DFT results

MoBC [Cmcm, No. 63] by r2SCAN => ρ$_{calc}$ 7.39 g/cm3, crystal binding energy relative to isolated atoms 6.23 eV/atom, N(E$_{F}$) 0.466 per eV per atom
C$_{12}$H$_{7}$ClFN$_{3}$ [P$\bar{1}$, No. 2] by r2SCAN + SOC => energy separation of the spin-split valence bands 0.00 meV, valence-band spin-splitting constant 0.00 eV Å, conduction band spin-splitting energy 0.00 meV, CB spin-splitting coefficient α 0.00 eV Å
RbNa2SbO4 [I-42m], +1% biaxial strain in the (001) plane by PBEsol => V/N 17.2 Å^3/atom
VMo$_{2}$S$_{5}$Se [P3m1, No. 156] by PBEsol => electronic density of states near the Fermi level (within about 0.2 eV) 0.228 states/eV per atom, spin polarization near the Fermi level -40.87 %, largest local magnetic moment (spin contribution) 0.841 μB
Cu$_{4}$Mn$_{3}$FeIn$_{8}$O$_{20}$ [Pmm2, No. 25] by r2SCAN => bulk modulus B 166 GPa
Y$_{3}$Mg$_{3}$Ir$_{2}$Pt [P$\bar{6}$2m, No. 189] by r2SCAN => calculated electronic band gap 0.00 eV
wurtzite ZnTe [P63mc], +3% biaxial strain in the (11-20) plane by Stillinger-Weber (force field) => V/N 29.3 Å^3/atom; vs experiment: unstrained ZnTe (P63mc): volume = 27.59 Å³/atom (diffraction)
C$_{18}$H$_{15}$ClO$_{4}$ [P2$_{1}$, No. 4] by r2SCAN+rVV10 => energy above the convex hull 229 meV/atom, crystal binding energy relative to isolated atoms 5.11 eV/atom, ρ$_{calc}$ 1.42 g/cm3